- CuNbO3 (space group R-3): CAM-B3LYP calculated minimum direct band gap 5.216 eV, median optical transition energy E<sub>med</sub> 9.098 eV; vs measured: CuNbO3 (C2/m): smallest direct gap 2.09 eV (powder, diffuse reflectance)
- Sn<sub>3</sub>O<sub>4</sub> (space group P2<sub>1</sub>/c), +1% uniaxial deformation along [001]: DFT-HSE06 calculated minimum direct band gap 2.770 eV